- MnB4 [No. 58]: the RPA on the volume (on r2SCAN's orbitals) V_0 (RPA) 7.30 Å³ per atom [measured: MnB4 (C2/m): volume 7.33 Å³/atom (diffraction)]